Crystal & Space group & System & Method & Remark & Result & experimental value \\
\hline
SrBa$_{2}$PbTe$_{4}$ & P2/m, #10 & - & GGA-PBEsol & doubtful & electron effective mass 0.39 electron masses & - \\
RuLaSr$_{2}$O$_{6}$ & C2/m & - & r2SCAN meta-GGA & - & formation energy -2.6 eV per atom & - \\
CaBiO2Br & P21/m & - & r2SCAN meta-GGA & - & electrons per atom (filled shells, Bi 6s) 1.7; band centre from the valence band top (filled shells, Bi 6s) -8.14 eV; electrons per atom (filled shells, Bi 6p) 1.5; band centre from the valence band top (filled shells, Bi 6p) -3.06 eV; electrons per atom (filled shells, O 2p) 5.1; band centre from the valence band top (filled shells, O 2p) -2.00 eV & - \\
Zr$_{3}$Pt$_{4}$Si$_{4}$ & Immm, #71 & - & r2SCAN meta-GGA & - & unscreened plasma energy of free electrons 1.74 eV; least unscreened plasma energy over polarisations 1.46 eV; lowest plasmon 19.45 eV; sunlight absorbed by an opaque piece 50 %; daylight through a 10 nm film 25 %; width of hyperbolic range 0.00 eV & - \\
In$_{2}$Ga$_{6}$Se$_{7}$S & - & Te$_\text{Se}$ (site 1 of 7) in a sheet, 1 of 14 replaced & r2SCAN meta-GGA & - & substitution energy 0.6 eV & - \\
TiNbIr$_{2}$SiGe & P-6m2, #187 & 2/2 superlattice & N12-SX & doubtful: the cell's symmetry or starting geometry may have kept it from a lower structure & density of states within about 0.4 eV of the Fermi level 0.368 states/eV per atom & - \\
Sr$_{2}$NiPt$_{3}$Al$_{4}$ & P-4m2, #115 & - & r2SCAN meta-GGA & - & width of hyperbolic range 0.00 eV; mean interband ε2 from 800 to 2500 nm 41 & - \\
Im-3m W(100) on R-3m Ba3Nb2O8(01-12) & - & - & r2SCAN+rVV10 with HSE06 band edges & this method failed a lab check: a barrier's change between two metals on one substrate & electron barrier 1.93 eV; hole barrier 4.26 eV & - \\
tetragonal BaNi$_{2}$As$_{2}$ & - & (001) facet, top layer half a layer of Ba, then As & r2SCAN meta-GGA & - & tensile surface stress averaged over directions 0.9 N/m & - \\
Cu2In2Se3S & C2 & - & r2SCAN with spin–orbit coupling & The undoped crystal's own electrons and holes change the coefficient by 10 μV/K or more up to 10¹⁸ per cm³ at 300 K, up to 10¹⁹ at 600 K and up to 10²⁰ at 900 K, and the second set's often at heavier doping and lower temperature too. Those values, of which some even have their sign reversed, hang on the gap, and on giving electrons and holes the same relaxation time. r2SCAN usually makes a gap too narrow. HSE06 gives these bands a gap of 0.85 eV & undoped Seebeck coefficient with scattering by density of states (300 K) -170 μV/K; undoped Seebeck coefficient with scattering by density of states (600 K) -80 μV/K; undoped Seebeck coefficient with scattering by density of states (900 K) -56 μV/K & - \\
Tl$_{3}$Mn$_{2}$CrSe$_{6}$ & C2/m, #12 & - & r2SCAN meta-GGA & - & states at the Fermi level per eV per atom of its element (Tl 6s) 0.083; states at the Fermi level per eV per atom of its element (Tl 6p) 0.12; states at the Fermi level per eV per atom of its element (Mn 3d) 0.37; states at the Fermi level per eV per atom of its element (Cr 3d) 0.25; states at the Fermi level per eV per atom of its element (Se 4p) 0.44 & - \\
Ca2NiP2 & C2/m & - & r2SCAN meta-GGA & - & resistivity times mean free path along worst axis 169 ×10⁻¹⁶ Ω m² & - \\
CaGdCuSeS$_{2}$ & Cmcm, #63 & - & r2SCAN meta-GGA & - & field gradient Vzz (Se) -7.65 ×10²¹ V/m²; field gradient's asymmetry (Se) 0.41; field gradient Vzz (S) 4.11 ×10²¹ V/m²; field gradient's asymmetry (S) 0.10; quadrupole coupling size (S) 6.90 MHz; highest NQR line (S) 3.46 MHz & - \\
Y$_{5}$Pt$_{6}$ & Cmmm, #65 & - & r2SCAN meta-GGA & - & permittivity at 633 nm (ε1) 6.7; permittivity at 633 nm (ε2) 14 & - \\
half-Heusler TaCoSn & - & (311) facet, top layer half a layer of Sn, then Ta & r2SCAN meta-GGA & - & work function 4.4 eV & - \\
Zn$_{2}$CrN$_{3}$ & Cmc2$_{1}$, #36 & (100) facet & r2SCAN meta-GGA & - & surface energy 1.2 J/m² & - \\
Mg$_{2}$Hf(CN$_{2}$)N$_{2}$ & P-3m1, #164 & - & r2SCAN meta-GGA & - & formation energy -1.2 eV per atom & - \\
TaNb$_{2}$Ru$_{5}$B$_{2}$ & P4/mbm, #127 & - & r2SCAN meta-GGA & - & mean Bader basin volume (Ta) 12.5 Å³; mean Bader basin volume (Nb) 13.1 Å³; mean Bader basin volume (Ru) 15.9 Å³; mean Bader basin volume (B) 7.3 Å³ & - \\
Ag$_{2}$BiF$_{5}$ & Pnma, #62 & - & r2SCAN meta-GGA & - & electron mass (along b) 0.87 m_e; electron mass (along a) 2.7 m_e; electron mass (along c) 6.2 m_e & - \\
TaNbCSn & P-3m1, #164 & - & OFR2 & doubtful: it includes the strain energy of another functional's geometry & formation energy -0.5 eV per atom & - \\
changchengite (BiIrS) & - & - & HSE06 with spin–orbit coupling & - & undoped conductivity over relaxation time (600 K) 0.00012 ×10¹⁸ per Ω m s; undoped conductivity over relaxation time (900 K) 0.011 ×10¹⁸ per Ω m s & - \\
Sn$_{0.741}$Hf$_{0.259}$Se$_{2}$ & P-3m1, #164 & random substitutional alloy & r2SCAN+rVV10 & - & formation energy -0.7 eV per atom & - \\
Pd$_{2}$InGa$_{5}$ & Immm, #71 & - & r2SCAN meta-GGA & - & quadrupole coupling size (In) 407 MHz; highest NQR line (In) 67.6 MHz & - \\
trigonal yttrium oxide sulfide & - & N$_\text{O}$ & r2SCAN with HSE06 band edges & further charges may be stable & transition level above valence band (+2/0) 0.70 eV; transition level below conduction band (+2/0) 3.44 eV; transition level above valence band (0/-1) 1.17 eV; transition level below conduction band (0/-1) 2.97 eV & - \\
HfTi3O8 & P-1 & holes & r2SCAN with spin–orbit coupling & - & Seebeck coefficient at 900 K (doping 1e+18 per cm³) 804 μV/K; Seebeck coefficient at 900 K (doping 1e+19 per cm³) 605 μV/K; Seebeck coefficient at 900 K (doping 1e+20 per cm³) 407 μV/K; Seebeck coefficient at 900 K (doping 1e+21 per cm³) 212 μV/K & - \\
α-sodium aluminium hydride & - & - & r2SCAN meta-GGA & - & volume 11 Å³ per atom & volume = 11.92 Å³/atom (diffraction) \\
CsLiPuBr$_{6}$ & P-31c, #163 & - & r2SCAN+U & - & electrons per atom (filled shells, Cs 5p) 6.0; band centre from the valence band top (filled shells, Cs 5p) -6.49 eV; electrons per atom (filled shells, Pu 6d) 2.3; electrons per atom (filled shells, Pu 5f) 4.9; band centre from the valence band top (filled shells, Pu 5f) -1.56 eV; electrons per atom (filled shells, Br 4p) 5.4 & - \\
PbCo2SbO6 & R3 & - & r2SCAN+U & - & energy above hull 64 meV/atom; density 6.56 g/cm³; formation energy with spin-orbit coupling -1.366 eV/atom & - \\
titanium aluminum carbide 312 MAX phase & - & -2% (11-20) biaxial strain & r2SCAN meta-GGA & - & strain normal to the (11-20) plane 0.885 % & - \\
Mg$_{3}$Pt$_{2}$In & Cmmm, #65 & - & r2SCAN meta-GGA & - & states at Fermi level with spin-orbit coupling 0.31 per eV per atom & - \\
InAlSb$_{2}$ & R3m, #160 & - & r2SCAN+rVV10 and r2SCAN & - & elastic constant (C11) 91.5 GPa; elastic constant (C12) 33.3 GPa; elastic constant (C13) 28.3 GPa; elastic constant (C33) 98.5 GPa; elastic constant (C44) 23.5 GPa; elastic constant (C14) -7.7 GPa & - \\
Ag$_{2}$Au$_{5}$Zn$_{2}$In & P4/mbm, #127 & - & r2SCAN meta-GGA & - & plasma frequency 6.43 eV; rms Fermi velocity 10.4 ×10⁵ m/s; resistivity times mean free path 12.9 ×10⁻¹⁶ Ω m²; lowest plasma frequency 5.93 eV; highest plasma frequency 7.32 eV; resistivity times mean free path along best axis 10.6 ×10⁻¹⁶ Ω m² & - \\